* YBi2O4At (P4/mmm): DFT-r2SCAN mean Y Bader volume 12.2 Å3, mean Bi Bader volume 20.7 Å3, mean O Bader volume 13.8 Å3, mean At Bader volume 42.7 Å3
* clinoenstatite-type MgGeO3, aluminum incorporated on the germanium sublattice: r2SCAN with HSE06 band edges number of unpaired electrons (q = 0) 1, number of unpaired electrons (q = -1) 0.00
* Lu4SnC2As (P-6m2): DFT-PBEsol lowest ω_opt(Γ) (< 0 if imaginary) 46.22 1/cm
* HfNbSnC (P63mc): DFT-r2SCAN mean imaginary dielectric constant ε₂ due to interband transitions at wavelengths of 800 to 2500 nm 30
* pre-perovskite PbTiO3: DFT-r2SCAN unit-cell parameter a 12.47 Å, cell length c 3.790 Å, ρ 6.834 g/cm3, average nearest-neighbor distance 1.918 Å, shortest Pb nearest-neighbour distance 2.234 Å, distance from Pb to its farthest first-shell neighbor 2.589 Å; vs experimental value: a = 12.385, c = 3.82 Å (293 K, diffraction); PbTiO3 (macedonite, tetragonal, P4mm): density = 7.82 g/cm³ (natural mineral)
* BaSrCa2Au (P4/mmm): DFT-r2SCAN real part of the dielectric constant at a wavelength of 633 nm -7.6, Im(ε) at 633 nm 6.3
* HfZr2Ga9 (P4/mmm): DFT-r2SCAN wavelength at the reflectance minimum 540 nm, reflectance at the dip 54 %
* Co3CuAl4 (P2/m), Ni substituting for Cu, 1 in 4: r2SCAN+rVV10 energy of substitution -0.50 eV
* In3Al3P5As (Cm): PBEsol+D3 (remark: doubtful: it includes the strain energy of another functional's geometry) ΔE_f -0.35 eV/atom
* NbN(100) (Fm-3m)/LiCl(100) (Fm-3m) junction: r2SCAN+rVV10 smallest cross-interface atomic separation 2.03 Å, dipole potential step across the interface -0.157 eV
* HfSe2 (R-3m): r2SCAN + spin-orbit coupling (remark: The undoped crystal's own electrons and holes change the coefficient by 10 μV/K or more up to 10¹⁸ per cm³ at 600 K and up to 10¹⁹ at 900 K, and the second set's often at heavier doping and lower temperature too. Those values hang on the gap, and on giving electrons and holes the same relaxation time. r2SCAN usually makes a gap too narrow. HSE06 gives these bands a gap of 0.83 eV) σ_a/τ (undoped, 300 K) 0.00014 ×10¹⁸ per Ω m s, σ_a/τ (undoped, 600 K) 0.066 ×10¹⁸ per Ω m s, σ_a/τ (undoped, 900 K) 0.67 ×10¹⁸ per Ω m s, conductivity-to-relaxation-time ratio (undoped, c direction, 300 K) 2.8e-05 ×10¹⁸ per Ω m s, conductivity-to-relaxation-time ratio (undoped, c direction, 600 K) 0.016 ×10¹⁸ per Ω m s, conductivity-to-relaxation-time ratio (undoped, c direction, 900 K) 0.19 ×10¹⁸ per Ω m s
* CsTiAt3 (P63/mmc): r2SCAN+rVV10 in-plane (ab) electron effective mass 2.1 m_0, m_e* along c 17 m_0
* Ba2NiReO6 (Fm-3m): DFT-r2SCAN E_hull 31 meV atom⁻¹, E_coh 5.64 eV/atom, ρ 7.85 g/cm3, formation energy E_f calculated with spin–orbit coupling (SOC) -2.312 eV/atom
* Bi2FeGaO6 (P21/c): DFT-HSE06 largest sphere-integrated Fe moment magnitude 4.04 Bohr magnetons, largest sphere-integrated O moment magnitude 0.10 Bohr magnetons
* ZrS2Br2 (C2/m): diffusion Monte Carlo on cohesion (with LDA's fixed nodes, against r2SCAN+rVV10) cohesive energy correction ΔE_coh from diffusion quantum Monte Carlo -0.08 eV/atom
* HoCuS2 (Pnma), interstitial holmium, defect formation energy minimized over growth conditions: r2SCAN with HSE06 band edges E_form at the VBM (q = +3) -0.52 eV, E_form at the VBM (q = +2) 1.14 eV, E_form at the VBM (q = +1) 3.29 eV, E_form at the VBM (q = 0) 5.66 eV
* ZnAlSbTe (R3m): a photodiode's simulation (drift-diffusion, with HSE06's gap and AMSET on r2SCAN's bands) photodetector bandwidth 10.82 GHz, η × f_3dB 10.82 GHz, saturation current density J_sat 992.5 A/cm², QE at 355 nm 100 %
* ScRhPdZn (F-43m): DFT-r2SCAN ε″ (interband, 0.5 eV) 76, ε″ (interband, 0.75 eV) 41, ε″ (interband, 1 eV) 33, ε″ (interband, 1.25 eV) 32, ε″ (interband, 1.5 eV) 25, ε″ (interband, 2 eV) 16
* Ba2ZnBiSb (Cmc21): r2SCAN+rVV10 E_hull 60 meV atom⁻¹, E_coh 3.24 eV/atom, ρ 6.06 g/cm3, formation energy E_f calculated with spin–orbit coupling (SOC) -0.941 eV/atom
* NiCu3Al6 (P3m1): DFT-r2SCAN unscreened intraband plasma energy 5.54 eV, lowest of the three principal unscreened plasma energies 4.61 eV, first (lowest) plasmon energy 16.42 eV, α_s (opaque sample) 42 %, daylight transmittance of a 10 nm film 17 %, width of the hyperbolic region 0.00 eV
* Y4GeTe4 (C2/m): r2SCAN+rVV10 reflectance at 450 nm 34 %, reflectance at 550 nm 35 %, reflectance at 633 nm 36 %, reflectance at 650 nm 37 %
* Sr4Cd (Pm-3m): DFT-HSE06 average DOS within approximately ±0.2 eV of the Fermi level 1.368 states/eV per atom, single-crystal elastic constant C11 13.45 GPa, single-crystal elastic constant C12 14.29 GPa, single-crystal elastic constant C44 3.69 GPa
* rock-salt LaBi, holes: HSE06 + spin-orbit coupling thermopower S with 1e+18 carriers/cm³ at 300 K -10 μV/K, thermopower S with 1e+19 carriers/cm³ at 300 K -10 μV/K, thermopower S with 1e+20 carriers/cm³ at 300 K -9 μV/K, thermopower S with 1e+21 carriers/cm³ at 300 K 21 μV/K
* Hf(10-11) (P63/mmc)/BiInO3(100) (Pna21) stack, coincidence cell 2: r2SCAN+rVV10 with HSE06 band edges (remark: this method failed a lab check: a barrier's change between two metals on one substrate) electron barrier height 1.31 eV, hole barrier height 2.53 eV
* ordered InAs0.875P0.125 (F-43m), tin incorporated on the indium sublattice, Wyck. 16e, frac. coords [0.13, 0.13, 0.13]: DFT-HSE06 (remark: further charges may be stable) E(0/+) - E_VBM 0.53 eV, E_CBM - E(0/+) 0.00 eV
* Ag2ZnBr4 (I-42m): r2SCAN+rVV10 hole effective mass in the ab plane 1.6 m_0, m_h* (∥ c) 1.7 m_0
* monoclinic LiYO2: DFT-r2SCAN ∂E_g/∂p 58.8 meV/GPa, calculated change in band gap per unit volumetric strain -6.19 eV, calculated change in the smallest direct energy gap per unit volumetric strain -6.07 eV, K 105 GPa
* RbCe2SbS8 (Cm): r2SCAN+rVV10 average Bader charge of Rb 0.82 e, average Bader charge of Ce 1.93 e, average Bader charge of Sb 1.26 e, average Bader charge of S -0.74 e
* MgSc2TaN4 (P2/m): DFT-r2SCAN ε″ (interband, 3 eV) 5.7, ε″ (interband, 5 eV) 4.5
* RbMgPO4 (Pna21): DFT-r2SCAN average electron effective mass 0.50 m_0
* NiPd3Se8 (C2/m): r2SCAN+rVV10 layer thickness between outermost atomic planes 2.72 Å, bulk layer spacing d 4.91 Å, nearest atom-pair distance across the interlayer gap 3.13 Å
* La2PdAuGe2 (P-6m2): DFT-r2SCAN number of 5d electrons per lanthanum atom in filled states 1.9, mean energy of the filled lanthanum 5d states measured from the Fermi level -2.26 eV, number of 4f electrons per lanthanum atom in filled states 0.2, mean energy of the filled lanthanum 4f states measured from the Fermi level -1.46 eV, number of 4d electrons per palladium atom in filled states 9.2, mean energy of the filled palladium 4d states measured from the Fermi level -3.12 eV